First-principles data

trigonal LiMgMoCl<sub>6</sub> in P-31c, trigonal; r2SCAN+U; E<sub>form</sub>: -1.74 eV atom⁻¹
rhombohedral Sc<sub>2</sub>NO in R-3m, rhombohedral; PBEsol; E<sub>form</sub>: -2.70 eV atom⁻¹
tetragonal Na<sub>2</sub>TlNbO<sub>4</sub> in I-42m, tetragonal; LDA; E<sub>form</sub>: -2.20 eV atom⁻¹
monoclinic SrSb<sub>3</sub>Te<sub>6</sub> in P2<sub>1</sub>/m, monoclinic; r2SCAN+rVV10; E<sub>form</sub>: -0.44 eV atom⁻¹
SrTa2O6 in Pnma; optB88-vdW; E<sub>form</sub>: -3.31 eV atom⁻¹
Pd2Pt2CoNi in P4mm, 1 + 1 superlattice; PBEsol; E<sub>form</sub>: -0.04 eV atom⁻¹
trigonal Ni<sub>2</sub>AgAl<sub>3</sub> in P3m1, trigonal; MACE-MPA-0 (machine-learned potential); E<sub>form</sub>: -0.19 eV atom⁻¹
orthorhombic molybdenum tribromide in Pmmn, orthorhombic; LDA; E<sub>form</sub>: -0.53 eV atom⁻¹; vs expt.: MoBr3 (phase not stated): formation enthalpy -284 kJ/mol, or -0.736 eV/atom (298 K)
AgAl<sub>0.633</sub>In<sub>0.367</sub>O<sub>2</sub> in R-3m, rhombohedral, random alloy; r2SCAN; E<sub>form</sub>: -1.79 eV atom⁻¹
tetragonal lanthanum orthoantimonate in I4<sub>1</sub>/a, tetragonal; r2SCAN; E<sub>form</sub>: -2.53 eV atom⁻¹
orthorhombic Ba<sub>2</sub>WO<sub>5</sub> in Pnma, orthorhombic; r2SCAN+rVV10 (remark: doubtful: it includes the strain energy of another functional's geometry); E<sub>form</sub>: -3.01 eV atom⁻¹
SnO2 in I4/m; r2SCAN+rVV10; E<sub>form</sub>: -1.82 eV atom⁻¹; vs expt.: SnO2 (tetragonal, P42/mnm): formation enthalpy -580.7 kJ/mol (298 K)
cubic Ca<sub>3</sub>Ag in Pm-3m, cubic; HSE06 (remark: doubtful: it includes the strain energy of another functional's geometry); E<sub>form</sub>: 0.02 eV atom⁻¹
orthorhombic calcium metaniobate in Pbcn, orthorhombic; r2SCAN+D3; E<sub>form</sub>: -3.14 eV atom⁻¹; vs expt.: formation enthalpy -2664 kJ/mol (powder, 298.15 K)
BaMn2As2 in I4/mmm; vdW-DF2; E<sub>form</sub>: -0.67 eV atom⁻¹
tetragonal copper(I) sulfide; r2SCAN; E<sub>form</sub>: -0.20 eV atom⁻¹; vs expt.: Cu2S (phase not stated): formation enthalpy -79.5 kJ/mol